First-principles data

[r²SCAN] Ga5PAs3Sb (R3m): lowest optical phonon at the zone centre (negative if imaginary) = 41.15 cm⁻¹
[r2SCAN+rVV10] rhombohedral Bi4Se3(0001)/cubic SrF2(111) interface (remark: this method failed a lab check: work of separation): work of separation = 0.28 J/m²
[HSE06 + SOC] Mo3Se4S2 (#156), electron carriers: Seebeck coefficient at 600 K (doping 1e+18 per cm³) = -538 μV/K, Seebeck coefficient at 600 K (doping 1e+19 per cm³) = -340 μV/K, Seebeck coefficient at 600 K (doping 1e+20 per cm³) = -144 μV/K, Seebeck coefficient at 600 K (doping 1e+21 per cm³) = -22 μV/K
[r²SCAN] Sn7Ir5 (#107): mean on site force constant (Ir) = 172 N/m, mean on site force constant (Sn) = 160 N/m
[HSE06, on the structure from r2SCAN+U] γ-Fe2SiO4 (#227): electronic permittivity = 3.83 [measured: Fe2SiO4 (Pnma): electronic permittivity = 3.55 (along c, 295 K, oscillator fit to polarized infrared reflectance)]
[r2SCAN+rVV10 with HSE06 band edges] ZrCu2Te3 (#12), iodine-for-tellurium substitution, atomic position 4i: 0.42, 0, 0.64: transition level above valence band (+1/0) = 0.24 eV, transition level below conduction band (+1/0) = 0.06 eV
[r2SCAN+U] Co4Cu3BiO12 (#204): mean Bader charge (Bi) = 2.05 e, mean Bader charge (Cu) = 1.31 e, mean Bader charge (Co) = 1.58 e, mean Bader charge (O) = -1.02 e
[r²SCAN] MoRbO3 (#221): volume = 12.5 Å³ per atom
[r²SCAN] WCo2Rh (Amm2): mean Bader basin volume (W) = 13.6 Å³, mean Bader basin volume (Co) = 11.0 Å³, mean Bader basin volume (Rh) = 14.6 Å³
[r²SCAN] SiC (#31): bulk modulus = 222 GPa [measured: SiC (phase not stated): bulk modulus = 214 GPa (ceramic, armour-grade tile, density 3.152 g/cm3, ultrasonic)]
[r2SCAN+rVV10] Sb(01-12)–1L PtTe2 interface: unrelaxed work of separation = 0.398 J/m², spacing = 3.32 Å, work function of the contact = 4.26 eV, change of vacuum level on adding the sheet = 0.175 eV
[GGA-PBEsol] SnSr3Te4 (#25): volume = 35.2 Å³ per atom